Sn5Pr3 (space group Cmcm, No. 63) / DFT (r2SCAN) (remark: 4f levels left out) / energy above hull: 24 meV/atom / states at Fermi level: 0.64 per eV per atom / unenhanced Sommerfeld coefficient: 12.00 mJ/(mol K²) / density: 7.42 g/cm³ / formation energy with spin-orbit coupling: -0.728 eV/atom
Mn2Au (space group I4/mmm) / DFT (r2SCAN) / vibrational entropy (50 K): 12.3 J/(mol K) / vibrational entropy (100 K): 38.4 J/(mol K) / vibrational entropy (200 K): 80.1 J/(mol K) / vibrational entropy (298 K): 108.0 J/(mol K) / vibrational entropy (600 K): 158.7 J/(mol K) / vibrational entropy (1000 K): 196.8 J/(mol K)
BaIn4Sn2 (space group P42/mnm) / DFT (r2SCAN) / energy above hull: 85 meV/atom / cohesive energy: 2.87 eV/atom / states at Fermi level: 0.36 per eV per atom / unenhanced Sommerfeld coefficient: 5.88 mJ/(mol K²) / density: 6.53 g/cm³ / formation energy with spin-orbit coupling: -0.282 eV/atom
InZn2Th2 (space group Cmmm, No. 65) / DFT (r2SCAN) / energy above hull: 0.0 meV/atom / cohesive energy: 3.82 eV/atom / states at Fermi level: 0.65 per eV per atom / unenhanced Sommerfeld coefficient: 7.70 mJ/(mol K²) / density: 9.71 g/cm³ / formation energy with spin-orbit coupling: -0.380 eV/atom
CrMo2W (space group P4/mmm, No. 123) / DFT (r2SCAN) / lowest optical phonon at the zone centre (negative if imaginary): 147.9 cm⁻¹ / mean linear thermal expansion coefficient at 300 K: 5.174 10⁻⁶/K / thermal expansion coefficient across the c axis at 300 K: 5.443 10⁻⁶/K / thermal expansion coefficient along the c axis at 300 K: 4.636 10⁻⁶/K / mean Grüneisen parameter at 300 K: 1.654 / heat capacity at constant pressure at 300 K: 94.64 J/(mol K)
NbAs (space group I41md) / PBEsol+DMFT / electronic heat capacity coefficient γ: 0.298 mJ/(mol K²) [experimental value: Sommerfeld coefficient 0.09 mJ/(mol K²) (below 7 K, by thermal relaxation calorimetry, on three single crystals together)]
Ga2Cu5Pd (space group Pbam, No. 55) / DFT (r2SCAN) / energy above hull: 34 meV/atom / cohesive energy: 3.84 eV/atom / states at Fermi level: 0.32 per eV per atom / unenhanced Sommerfeld coefficient: 6.08 mJ/(mol K²) / density: 9.29 g/cm³
non-crystalline 50.9SiO2·13.9Al2O3·27.9ZrO2·7.3B2O3 / r²SCAN+rVV10 (remark: a learned potential made the glass) / vibrational entropy at 300 K: 1.84 k_B per atom / zero-point energy: 95.1 meV/atom